PET-MAD-S 1.6 (machine-learned potential) run on magnesite (magnesium carbonate), +1.6% biaxial strain in the (10-10) plane finished: cell volume per atom = 10 A^3/atom; vs expt.: unstrained MgCO3 (R-3c): volume 9.32 Å³/atom (diffraction)
r2SCAN meta-GGA run on Lu3Si5H in P-62m finished: cell volume per atom = 17 A^3/atom
r2SCAN meta-GGA run on TaSiSb in P4/nmm finished: cell volume per atom = 18 A^3/atom
r2SCAN meta-GGA run on HgCd3Se4 in C2/m finished: cell volume per atom = 28 A^3/atom
DFT (PBE) run on Ti2CoBe in Fm-3m finished: cell volume per atom = 13 A^3/atom
r²SCAN+rVV10 run on Na2Zr(OH)6 in P-3 finished: cell volume per atom = 9 A^3/atom
r²SCAN+U run on Li2NiMoO4 in P-1 finished: cell volume per atom = 9 A^3/atom
HSE06+D3 run on CaMgAsI in P-3m1 finished: cell volume per atom = 28 A^3/atom
BEEF-vdW run on strontium tellurite (SrTeO3) in Ama2 finished: cell volume per atom = 18 A^3/atom; vs expt.: SrTeO3 (C2): volume 17.89 Å³/atom (295 K, diffraction)
r2SCAN meta-GGA run on ZrTi3N5 in Cm finished: cell volume per atom = 12 A^3/atom
DFT (PBEsol) run on NaCl-type scandium arsenide, +2.4% biaxial strain in the (001) plane finished: cell volume per atom = 21 A^3/atom; vs expt.: unstrained ScAs (Fm-3m): volume 20.39 Å³/atom (diffraction)
DFT (PBEsol) run on CoW2 in Fm-3m finished: cell volume per atom = 15 A^3/atom
r2SCAN meta-GGA run on K3SbO4 in P2/c finished: cell volume per atom = 16 A^3/atom
r2SCAN meta-GGA run on ZrNb7 in P4/mmm finished: cell volume per atom = 19 A^3/atom
PET-OMat-S (machine-learned potential) run on B2NAs in P-4m2, -2% biaxial strain in the (001) plane finished: cell volume per atom = 9 A^3/atom
r²SCAN+rVV10 run on La3SnN in Pm-3m finished: cell volume per atom = 26 A^3/atom
PET-OMat-S (machine-learned potential) run on Au2AgSn in P-6m2 finished: cell volume per atom = 22 A^3/atom
r2SCAN meta-GGA run on Ta4SbAs3 in Pmm2 finished: cell volume per atom = 18 A^3/atom
DFT (PBEsol) run on NaAlGa in P4/nmm finished: cell volume per atom = 21 A^3/atom
DFT (PBE) run on Hg2SeS in P-4m2 finished: cell volume per atom = 29 A^3/atom
r2SCAN meta-GGA run on LiYF4 in I41/a finished: cell volume per atom = 12 A^3/atom; vs expt.: volume 11.93 Å³/atom (diffraction)
r2SCAN meta-GGA run on NaLi5Sb2 in P-4m2 finished: cell volume per atom = 19 A^3/atom
r2SCAN meta-GGA run on HfAuAl in F-43m finished: cell volume per atom = 20 A^3/atom
DFT (PBEsol) run on L12 ScPd3 finished: cell volume per atom = 15 A^3/atom; vs expt.: volume 15.50 Å³/atom (diffraction)